First-principles data

- YbAmO₄ (R3̄m, No. 166): r2SCAN meta-GGA ΔEf -3.02 eV atom⁻¹
- Zr₂VC (P6̄m2, No. 187): RPA@r2SCAN ΔEf -0.30 eV atom⁻¹
- Ag₂ZnTiTe₄ (I4̄2m, No. 121): r2SCAN meta-GGA ΔEf -0.39 eV atom⁻¹
- K₂HfSe₃ (C2/m, No. 12): r2SCAN+rVV10 ΔEf -1.57 eV atom⁻¹
- LaEuPo2 (P4/mmm): HSE06 hybrid DFT ΔEf -1.58 eV atom⁻¹
- MgGa₂Se₂STe (P1, No. 1): PBEsol+D3(BJ) (remark: doubtful: it includes the strain energy of another functional's geometry) ΔEf -0.68 eV atom⁻¹
- Lu₀.₁Bi₀.₉VO₄ (I4₁/a, No. 88), randomly mixed alloy: r2SCAN meta-GGA ΔEf -2.23 eV atom⁻¹
- ZrPtGe₄ (P2/m, No. 10): r2SCAN meta-GGA (remark: doubtful: it relaxed to a cell whose proportions differ from the given one's by over 8%) ΔEf -0.07 eV atom⁻¹
- barium silicide (P6/mmm, No. 191): DFT-LDA ΔEf -0.43 eV atom⁻¹; vs measured: BaSi2 (Pnma): formation enthalpy -140 kJ/mol (powder, Knudsen effusion vapour pressures)
- Zr2RuOs (Fm-3m): r2SCAN meta-GGA ΔEf -0.68 eV atom⁻¹
- Sc₂HfS₅ (Cmcm, No. 63): r2SCAN meta-GGA ΔEf -1.97 eV atom⁻¹
- Ag₂Cu₂Al₇In (Fmm2, No. 42): HSE06 hybrid DFT ΔEf -0.05 eV atom⁻¹
- Pb2AsI (R3m): MS2 (remark: doubtful: it includes the strain energy of another functional's geometry) ΔEf -0.26 eV atom⁻¹
- C3H5N3S (P21/c): r2SCAN+rVV10 ΔEf -0.04 eV atom⁻¹
- YHfNi₁₀ (Pmmm, No. 47): r2SCAN meta-GGA ΔEf -0.28 eV atom⁻¹
- Z-phase TaCrN (P4/nmm, No. 129): PET-OMat-S (machine-learned potential) ΔEf -0.78 eV atom⁻¹
- NpSn2Cl8 (C2/m): r2SCAN+rVV10 ΔEf -1.63 eV atom⁻¹
- CaAs (Fm3̄m, No. 225): r2SCAN meta-GGA ΔEf -0.92 eV atom⁻¹
- Rb₂WBr₆ (Fm3̄m, No. 225): r2SCAN meta-GGA ΔEf -1.27 eV atom⁻¹; vs measured: formation enthalpy -1106 kJ/mol (single crystal, 298 K)
- CdInGaTe₄ (I4̄, No. 82): DFT (PBEsol) ΔEf -0.33 eV atom⁻¹
- Sr1.476Ca1.524SnO (Pm-3m), random alloy: r2SCAN+rVV10 ΔEf -1.78 eV atom⁻¹
- FeAsTe (P21/c): r2SCAN meta-GGA ΔEf -0.12 eV atom⁻¹
- FeNiAl₂ (P4/mmm, No. 123): r2SCAN meta-GGA ΔEf -0.43 eV atom⁻¹; vs measured: AlFe0.5Ni0.5 (alloy, Pm-3m): formation enthalpy -89 kJ/mol, or -0.4612 eV/atom (high-temperature direct synthesis calorimetry)
- AlSbSSe3 (P1): HSE06 hybrid DFT ΔEf -0.47 eV atom⁻¹
- Na4Y3AsS8 (R-3m): r2SCAN meta-GGA ΔEf -1.75 eV atom⁻¹
- Mn2Fe2Rh5Hg3 (I-4m2): r2SCAN meta-GGA ΔEf -0.22 eV atom⁻¹
- CrIr₂Rh (P4/mmm, No. 123): DFT (PBEsol) ΔEf -0.19 eV atom⁻¹
- RbOsF₆ (R3̄m, No. 166): r2SCAN meta-GGA ΔEf -2.41 eV atom⁻¹
- CeTiGe (P4/nmm): r2SCAN meta-GGA ΔEf -0.70 eV atom⁻¹
- B2 rhodium aluminide (Pm3̄m, No. 221): r2SCAN meta-GGA ΔEf -1.17 eV atom⁻¹; vs measured: formation enthalpy -212.7 kJ/mol (powder, direct synthesis calorimetry)
- TaZr₂Mn (Immm, No. 71): DFT (PBEsol) ΔEf 0.09 eV atom⁻¹
- Ti₂FeGa₂ (I4₁/amd, No. 141): r2SCAN meta-GGA ΔEf -0.36 eV atom⁻¹